First-principles data

tetragonal Y6AlSn [P4/mmm] was studied in DFT-PBEsol, where its atomic volume equals 26 Å³ per atom.

When InN (P63mc) is measured, the volume is 15.39 Å³/atom (diffraction). Within PBE0, cubic indium(III) nitride [F-43m] is found to have an atomic volume of 15 Å³ per atom.

tetragonal Ti3CrRh2 [P4/mmm] was studied in DFT (r2SCAN), where its atomic volume equals 14 Å³ per atom.

Within DFT (r2SCAN), orthorhombic Pd3Ni3Cd2 [Pmmm] is found to have an atomic volume of 14 Å³ per atom.